Computed values

| compound | space group | system | expt. | method | remark | result |
|---|---|---|---|---|---|---|
| orthorhombic Mg5ScY6 | Immm | - | - | r2SCAN | - | volume 28 Å³ per atom |
| triclinic Ni3Sn4 | P-1 | - | Ni3Sn4 (C2/m): volume = 17.86 Å³/atom (diffraction) | PBEsol | - | volume 17 Å³ per atom |
| monoclinic AsCdPSn | Cc | - | - | r2SCAN | - | formation energy -0.2 eV per atom |
| rhombohedral CN4V5 | R-3m | - | - | MACE-MPA-0 (machine-learned potential) | without LO-TO splitting | highest zone-center phonon frequency 538 cm⁻¹ |
| monoclinic Cu3SSe2TaTe | Cm | holes | - | r²SCAN + spin-orbit coupling | - | highest power factor over relaxation time (300 K) 8.1 ×10¹⁰ W/(m K² s); highest power factor over relaxation time (600 K) 24 ×10¹⁰ W/(m K² s); highest power factor over relaxation time (900 K) 40 ×10¹⁰ W/(m K² s) |
| orthorhombic BF4In | Pnma | - | - | r2SCAN | - | elastic constant (C44) 2.8 GPa; elastic constant (C55) 5.6 GPa; elastic constant (C66) 7.6 GPa |
| triclinic Cl6MnNa2Rb | P1 | - | - | HSE06 | - | calculated least direct gap 1.79 eV |
| orthorhombic RhSm3 | Pnma | - | - | r2SCAN | - | bulk modulus 50 GPa |